| formula | unit cell volume [Å³], lab-measured |
|---|---|
| Hf2Ge (CuAl2 type, I4/mcm, Z = 4) | 231.7 |
| NiSb (breithauptite, P63/mmc, 4 atoms per cell) | 69.42 |
| Ir (cubic, Fm-3m, 4 atoms per cell) | 56.57 |
| CeRu3C (perovskite (C-filled Cu3Au type), Pm-3m, Z = 1) | 70.8 |
| SmFeO3 (Pnma, 20 atoms per cell, powder XRD) | 232.8 |
| SrGa2B2O7 (Cmcm, 48 atoms per cell, single crystal, single-crystal X-ray diffraction) | 560.3 |
| Ce2Sb3Pd9 (Cmcm, 56 atoms per cell, diffraction) | 1035 |
| CeMn2Si2 (ThCr2Si2 type, I4/mmm, Z = 2, powder, X-ray diffraction) | 169.2 |